Calculated properties

We ran HSE06+D3(BJ) on monoclinic VCl3 (space group No. 12) and found that its calculated energy band gap is 2.53 eV. In the lab, VCl3 (R-3) shows a band gap of 2.08 eV (film, 1 layer, 4.3 K, scanning tunnelling spectroscopy).